crystal  symmetry  system  experimental value  theory  result
GeSi3  P3m1, trigonal  under biaxial strain of +1.6% in the (0001) plane  -  r2SCAN meta-GGA  calculated band gap 0.58 eV
AgK2CsO2  I4/mmm, tetragonal  -  -  HSE06 hybrid DFT  formation energy -0.88 eV/atom
Al2CuCo  Fm-3m, cubic  -  -  DFT (PBEsol)  bulk modulus 162 GPa
Al3Ir4Mg  Im-3m, cubic  -  -  r2SCAN meta-GGA  phonon-limited resistivity at 300 K along the best direction in r2SCAN 1.62 μΩ cm; ratio of the highest to the lowest resistivity by direction in r2SCAN 1; phonon-limited resistivity at 77 K by Ziman's formula 0.22 μΩ cm; rise of the phonon-limited resistivity with temperature at 300 K in r2SCAN 0.39 % per K; Drude lifetime of the electrons at 300 K in r2SCAN 82.5 fs; plasma energy in r2SCAN 6.04 eV
Li2GeWO6  R3, rhombohedral  -  -  a learned potential, harmonic, on a structure that the potential relaxed and DFT didn't  lowest optical phonon at Γ (negative if imaginary) by a learned potential 181 cm⁻¹; highest phonon at Γ without the LO shift by a learned potential 932 cm⁻¹; lowest phonon among the waves that double the cell (negative if imaginary) by a learned potential 95 cm⁻¹; most imaginary phonon (negative, or 0 if there is none) by a learned potential 0 cm⁻¹; top of the phonon spectrum by a learned potential 941 cm⁻¹; mean phonon frequency by a learned potential 411 cm⁻¹
WHfN2  P-6m2, hexagonal  -  -  DFT (PBEsol)  density of states within about 0.2 eV of the Fermi level 0.167 states/eV per atom; mean Fermi velocity 2.764 10⁵ m/s; shear modulus (Hill average) 208.5 GPa; Young's modulus (Hill average) 513.7 GPa; elastic constant C11 600.1 GPa; elastic constant C12 191.0 GPa
Ca3Ni7In2  R3m  -  -  r2SCAN meta-GGA  density 6.67 g/cm³; cohesive energy 3.80 eV/atom; states at Fermi level 0.492 per eV per atom
Sb8Se6TeS5  -  free-standing 2D crystal  -  PET-OMat-S (machine-learned potential)  formation energy -0.23 eV/atom
ABW-type AlRbSiO4  -  -  -  r2SCAN meta-GGA  calculated band gap 5.19 eV
SnSi5  I-4m2, tetragonal  -  -  GFN1-xTB (tight binding)  lowest optical phonon at the zone centre (negative if imaginary) 66.74 cm⁻¹
Pd2CaP2  I4/mmm, tetragonal  in the SrPd2P2 lattice  -  DFT-LDA  density of states within about 0.2 eV of the Fermi level 0.367 states/eV per atom
IrSrAs  P2_13, cubic  -  -  r2SCAN meta-GGA  plasma energy in r2SCAN 2.56 eV; resistivity at 300 K of a square wire 8 nm wide in r2SCAN 74.5 μΩ cm; phonon-limited resistivity at 77 K by Ziman's formula in r2SCAN 7.71 μΩ cm; rise of the phonon-limited resistivity with temperature at 300 K in r2SCAN 0.35 % per K; Drude lifetime of the electrons at 300 K in r2SCAN 17.7 fs; ratio of the highest to the lowest resistivity by direction in r2SCAN 1
Be4CoMn  F-43m, cubic  -  -  r2SCAN meta-GGA  shear modulus 143 GPa; Young's modulus 326 GPa
CsAs2F7  C2, monoclinic  -  -  r2SCAN meta-GGA  net magnetic moment 0.00 μB/atom
GaRhLi2  F-43m, cubic  -  volume = 13.72 Å³/atom (diffraction)  DFT-LDA  volume 12.6 Å³/atom
Al2GaP2As  I-4m2, tetragonal  -  -  PET-OMAD-S (machine-learned potential)  shear modulus (Hill average) 40.43 GPa; Young's modulus (Hill average) 103.0 GPa; elastic constant C11 139.6 GPa; elastic constant C12 31.41 GPa; elastic constant C13 57.78 GPa; elastic constant C33 112.2 GPa